r2SCAN with HSE06's shift run on aluminum boron silicon oxynitride glass (Al0.52B0.39Si0.09O0.725N0.547) (remark: a learned potential made the glass) finished: theoretical Tauc band gap = 4.867 eV, refractive index at 633 nm = 1.786
LDA run on Ga2BPAs2 (Imm2), +2% biaxial strain in the (001) plane finished: strain energy = 7.299 meV per atom, half-trace of the in-plane stress tensor (compression negative) = 3.116 GPa
r2SCAN with spin–orbit coupling run on Ti2PdPtSn2 (Pm) finished: valence-band spin splitting = 0.00 meV, conduction-band spin splitting Δc = 8 meV, linear spin-splitting coefficient of the conduction band = 0.18 eV Å
r2SCAN+rVV10 run on W3Se2S4 (P-6m2) finished: theoretical volume deformation potential of the minimum direct band gap = -1.74 eV, bulk modulus B = 36.0 GPa
r²SCAN run on Li5NpSe5 (C2/m) finished: formation energy = -1.35 eV/atom
r2SCAN+D3(BJ) run on C4H9NO4Se (Pc), +0.8% biaxial strain in the (001) plane finished: hole conductivity effective mass (directional harmonic mean) = 2.333 mₑ, strain energy = 0.086 meV per atom, half-trace of the in-plane stress tensor (compression negative) = 0.166 GPa
SevenNet-l3i5 (machine-learned potential) run on RbNa2AgO2 (Pnnm) finished: formation energy = -1.01 eV/atom
TPSS run on Be5Co (F-43m) finished: average volume per atom = 8.0 Å³ per atom
HSE run on CsGaSe2 (C2) finished: theoretical minimum direct band gap = 3.451 eV
HSE run on Hf2GaN (P63/mmc), +1% uniaxial strain along [1-100] finished: average volume per atom = 15.5 Å³ per atom
r²SCAN run on Pd2Pt7CuSb2 (Cmmm) finished: formation energy = -0.19 eV/atom
PET-MAD-S 1.6 (machine-learned potential) run on Nb4N3 (R-3m) (remark: without LO-TO splitting) finished: maximum zone-center phonon frequency (no LO-TO splitting) = 487 1/cm
r2SCAN0 run on FeBi2F8 (C2/m), +0.5% biaxial strain in the (001) plane finished: theoretical band gap = 4.21 eV
PET-OMat-S (machine-learned potential) run on IrGa (P21/c) finished: formation energy = -0.33 eV/atom [experiment: IrGa (Pm-3m): formation enthalpy = -86.6 kJ/mol (298 K, direct synthesis calorimetry)]
r2SCAN with HSE06 band edges run on CaAg2O4 (I4_1/a), Ca monovacancy (VCa), in equilibrium with the phases into which the crystal would decompose finished: ΔEf(q = -2) with the Fermi energy at the VBM = 8.15 eV
r2SCAN+rVV10 run on BaUNpS6 (P-31c) finished: Ba 5p PDOS per atom integrated over occupied states = 6.0, occupied Ba 5p band centre relative to the VBM = -12.31 eV, U 6d PDOS per atom integrated over occupied states = 2.9, U 5f PDOS per atom integrated over occupied states = 2.7, occupied U 5f band centre relative to the VBM = -1.28 eV, Np 6d PDOS per atom integrated over occupied states = 2.3
r²SCAN run on PdAg2 (I4/mmm) finished: D(EF) = 0.35 per eV per atom
r²SCAN run on BaScSn (P4/nmm) (remark: metallic, and in good metals electrons carry most of the heat) finished: electronic thermal conductivity κe at room temperature estimated using the Wiedemann-Franz law = 9.4 W/m·K, bulk modulus divided by modulus of rigidity = 1.61, longitudinal sound velocity = 3.51 km s⁻¹, transverse acoustic velocity = 2.04 km s⁻¹, average speed of sound = 2.27 km s⁻¹, Debye temperature (ΘD) = 207 K, lower limit of lattice thermal conductivity = 0.40 W/m·K
GGA-PBEsol run on PAuF6 (Fm-3m) finished: formation energy = -1.92 eV/atom
r²SCAN run on LiSr2Be(B2O5)(BO3) (P21/c) finished: effective mass of holes at 3° to the a-axis = 8.8 mₑ, mh* (∥ b) = 25 mₑ, hole effective mass at 3 degrees from the direction perpendicular to the ab plane = 44 mₑ
r²SCAN run on Ti5Pd5Pt2 (C2/m) finished: imaginary dielectric function ε2 (interband only) at 3 eV = 21, imaginary dielectric function ε2 (interband only) at 5 eV = 9.5
r2SCAN and r2SCAN+rVV10 run on SnOF2 (Pca2_1) finished: static relative permittivity = 11.4
r2SCAN+U run on FePO4 (ferric orthophosphate) (P-42c) finished: largest atomic magnetic moment = 3.86 μ_B, volume magnetization μ0M = 0.00 T, energy by which FM order is favored over the best competing order = -21 meV per magnetic atom [experiment: FePO4 (Pnma): ordered moment = 4.15 μB (for Fe, at 2 K, by neutron diffraction, on a powder)]
r2SCAN+rVV10 run on UOI3 (C2/m) finished: electron effective mass mn* (density of states) = 12 mₑ, effective density of states at the conduction band edge at room temperature = 1.1e+21 cm⁻³, energy separation to the next conduction band of the same spin = 0.08 eV, effective hole mass = 1.4 mₑ, effective hole mass for density of states calculations = 3.3 mₑ, hole effective density of states (Nv) at room temperature = 1.5e+20 cm⁻³
r²SCAN run on Ta2V4C3P3 (C2/c) finished: average QTAIM charge of Ta = 1.76 e, average QTAIM charge of V = 1.37 e, average QTAIM charge of C = -1.83 e, average QTAIM charge of P = -1.17 e
r²SCAN run on Ag5Ga7 (C2/m) finished: D(EF) = 0.31 per eV per atom
r2SCAN+rVV10 run on Sr2CeThAs4 (P2/m) finished: convex hull distance ΔE_hull = 1 meV per atom, cohesive energy Ec = 4.92 eV/atom, mass per unit volume = 6.09 g/cm^3, E_form (SOC) = -1.567 eV/atom
r²SCAN run on Ca2Ga2SiO6(OH)2 (I-42m) finished: powder d_eff = 0.68 pm/V, largest nonlinear optical coefficient d with fundamental and second harmonic polarised in the same direction = 0.92 pm/V, Miller's ratio = 0.102 pm/V
r2SCAN+rVV10 run on SrN2Br2 (C2/m) finished: in-plane electron effective mass = 1.5 mₑ, electron effective mass mn* (density of states) = 2.5 mₑ, effective density of states at the conduction band edge at room temperature = 9.7e+19 cm⁻³, spacing of the two lowest CBs = 0.26 eV, effective hole mass = 6.7 mₑ, hole effective mass parallel to the layers = 4.8 mₑ
GGA-PBEsol run on CdPbSSe (R3m) finished: hole conductivity effective mass (directional harmonic mean) = 0.688 mₑ
r²SCAN run on CdZnSeS (P3m1) finished: bulk elastic modulus = 60 GPa
r²SCAN run on monoclinic hafnium(IV) oxide, Hf monovacancy (VHf) finished: metastable (-2/-3) defect level above the top of the valence band = 1.29 eV